{"formula": "Fe4O3F5", "sg": "Cm, #8", "xc": "r2SCAN+U", "other spins edge below the valence band top [eV]": 0.96, "other spins edge above the conduction band bottom [eV]": 0.12}
{"formula": "Ca3Co4P4", "sg": "I-43m, #217", "xc": "r2SCAN meta-GGA", "states at the Fermi level per eV per atom of its element (Ca 3d)": 0.13, "states at the Fermi level per eV per atom of its element (Co 3d)": 0.44, "states at the Fermi level per eV per atom of its element (P 3p)": 0.20}
{"formula": "NH4CH2NS2 (ammonium carbamodithioate)", "sg": "Cc, #9", "xc": "r2SCAN+rVV10", "electron density of states mass [m_e]": 1.9, "effective density of conduction states at 300 K [per cm³]": 6.8e+19, "distance to the next conduction band [eV]": 0.02, "hole mass [m_e]": 4.5, "hole density of states mass [m_e]": 8.2, "effective density of valence states at 300 K [per cm³]": 5.9e+20}
{"formula": "Li7SbO6", "sg": "R3, #146", "xc": "r2SCAN meta-GGA", "lattice thermal conductivity in its best direction at 300 K by the Boltzmann equation in r2SCAN [W/(m K)]": 6.01}
{"formula": "LaPd2Si2", "sg": "I4/mmm", "xc": "r2SCAN meta-GGA", "electron phonon coupling lambda": 0.41, "three lowest branches share of lambda [%]": 36, "superconducting temperature [K]": 0.32, "superconducting temperature anisotropic [K]": 0.45, "superconducting temperature by McMillan's formula [K]": 0.37, "superconducting temperature by Allen and Dynes formula [K]": 0.38, "experiment": "superconducting temperature = 0.39 K"}
{"formula": "Zr6ZnSn", "sg": "Fm-3m", "xc": "r2SCAN meta-GGA", "net moment [μB per atom]": 0.0}
{"formula": "PbFCl-type gadolinium oxide chloride", "case": "under uniaxial strain of -3% in the [001] direction", "xc": "DFT (PBEsol)", "calculated band gap [eV]": 3.1}
{"formula": "P-3m1 MgCl2(0001) on Fd-3m Ge(111), fit 2", "xc": "r2SCAN+rVV10 with HSE06 band edges", "valence offset (film less substrate) [eV]": -4.36, "conduction offset (film less substrate) [eV]": 1.97}
{"formula": "NH4Al6(C3H6ON5)F20·H2O", "sg": "P1", "xc": "r2SCAN+rVV10", "shear modulus [GPa]": 32, "Young's modulus [GPa]": 74}
{"formula": "CaLaGa3S7", "sg": "P21", "case": "N on S's site, site 2a at 0.3 0.62 0.73", "xc": "r2SCAN with HSE06 band edges", "remark": "further charges may be stable", "zero phonon line (electron capture at charge 0) [eV]": 2.72, "relaxation energy (electron capture at charge 0) [eV]": 0.57, "mean phonon energy (electron capture at charge 0) [meV]": 24, "lower bound on the Huang Rhys factor (electron capture at charge 0)": 23.5, "classical barrier to nonradiative capture (electron capture at charge 0) [eV]": 2.03, "emission peak if radiative (electron capture at charge 0) [eV]": 2.15}
{"formula": "LaAuO", "sg": "P4/nmm, #129", "case": "holes", "xc": "HSE06 + SOC", "Seebeck coefficient at 300 K (doping 1e+18 per cm³) [μV/K]": 492, "Seebeck coefficient at 300 K (doping 1e+19 per cm³) [μV/K]": 305, "Seebeck coefficient at 300 K (doping 1e+20 per cm³) [μV/K]": 122, "Seebeck coefficient at 300 K (doping 1e+21 per cm³) [μV/K]": 60}
{"formula": "Ge6MoWCo4", "sg": "I4/mmm, #139", "xc": "DFT (PBEsol)", "lowest optical phonon at the zone centre (negative if imaginary) [cm⁻¹]": 50.38}
{"formula": "tetragonal tin dioxide (100) on top of double perovskite tricalcium tungstate (010), coincidence cell 2", "xc": "r2SCAN+rVV10", "work of separation [J/m²]": 2.20, "shortest distance across [Å]": 2.01, "interface dipole [eV]": 2.24}
{"formula": "tetragonal silver orthosilicate (110)/orthorhombic silver metasilicate (010) heterojunction", "xc": "r2SCAN+rVV10 with HSE06 band edges", "valence offset (film less substrate) [eV]": 0.430, "conduction offset (film less substrate) [eV]": 0.209}
{"formula": "Fr2NiI4", "sg": "P2_1/m, #11", "xc": "r2SCAN+U+rVV10", "sizes of spin moments (with spin-orbit coupling, Ni) [μB]": 1.58}
{"formula": "CCl3F3Si", "sg": "C2/m, #12", "case": "under uniaxial strain of +2.4% in the [100] direction", "xc": "SevenNet-l3i5+D3(BJ) (machine-learned potential)", "volume [Å³ per atom]": 22, "experiment": "unstrained CCl3F3Si (C2/m): volume = 21.24 Å³/atom (diffraction)"}